compound, space group, experiment, functional, result
tetragonal Ba1 Cu2 F8, I422, -, DFT (r2SCAN), E above hull 90 meV/atom; cohesive energy 3.84 eV per atom; mass per unit volume 3.87 g cm⁻³
LiMnAlF6, P-31c, LiMnAlF6 (trigonal): density 3.45 g/cm³ (X-ray density), r²SCAN+U, E above hull 0.0 meV/atom; mass per unit volume 3.53 g cm⁻³
cubic Cr4 Mn1 Se8 Zn1, F-43m, -, DFT (r2SCAN), E above hull 0.0 meV/atom; cohesive energy 3.66 eV per atom; mass per unit volume 5.36 g cm⁻³
orthorhombic Ba1 F6 Te1, Fdd2, -, DFT (r2SCAN), E above hull 0.0 meV/atom; cohesive energy 4.22 eV per atom; mass per unit volume 4.88 g cm⁻³; SOC-corrected formation energy -3.012 eV per atom
trigonal Cl6 Cr1 Cs1 Tl1, P312, -, r²SCAN+U+rVV10, E above hull 117 meV/atom; mass per unit volume 3.34 g cm⁻³; SOC-corrected formation energy -1.393 eV per atom
monoclinic Br6 Cr1 In1 K2, P2_1/c, -, r²SCAN+U+rVV10, E above hull 53 meV/atom; mass per unit volume 3.87 g cm⁻³
triclinic C14H15IO4S, P-1, -, r²SCAN+rVV10, E above hull 218 meV/atom; cohesive energy 4.76 eV per atom; mass per unit volume 1.90 g cm⁻³; SOC-corrected formation energy -0.218 eV per atom
monoclinic Hg1 O4 Yb2, C2/m, -, DFT (r2SCAN), E above hull 10 meV/atom; cohesive energy 4.85 eV per atom; mass per unit volume 10.22 g cm⁻³; SOC-corrected formation energy -2.622 eV per atom
tetragonal Cl6 Rb2 Ru1 Tl1, I4/m, -, r²SCAN+rVV10, E above hull 41 meV/atom; cohesive energy 3.36 eV per atom; mass per unit volume 3.96 g cm⁻³; SOC-corrected formation energy -1.485 eV per atom
monoclinic Co1 In2 Np1 O8, C2/m, -, r²SCAN+U, E above hull 120 meV/atom; mass per unit volume 7.13 g cm⁻³
monoclinic C6H7N3O, C2/c, -, r²SCAN+rVV10, E above hull 228 meV/atom; cohesive energy 4.82 eV per atom; mass per unit volume 1.55 g cm⁻³
monoclinic Ca2 Mg1 Pb1 Te4, P2/m, -, r²SCAN+rVV10, E above hull 52 meV/atom; cohesive energy 3.71 eV per atom; mass per unit volume 5.45 g cm⁻³; SOC-corrected formation energy -1.258 eV per atom
triclinic Cs1 K1 Se1 Sn1 Te2, P-1, -, r²SCAN+rVV10, E above hull 19 meV/atom; cohesive energy 3.07 eV per atom; mass per unit volume 4.31 g cm⁻³; SOC-corrected formation energy -0.917 eV per atom
tetragonal Hg1201, P4/mmm, -, r²SCAN+U, E above hull 0.0 meV/atom; mass per unit volume 6.85 g cm⁻³; SOC-corrected formation energy -1.899 eV per atom
rhombohedral Ga7 Te10, R32, "formation enthalpy -958 kJ/mol (relying on a tabulated enthalpy of Ga₂Te₃, at 298 K, by the electromotive force method)", r²SCAN+rVV10, E above hull 0.0 meV/atom; cohesive energy 3.11 eV per atom; mass per unit volume 5.48 g cm⁻³; SOC-corrected formation energy -0.380 eV per atom
CsLi2UBr6, C2/c, -, r²SCAN+U, E above hull 67 meV/atom; mass per unit volume 3.63 g cm⁻³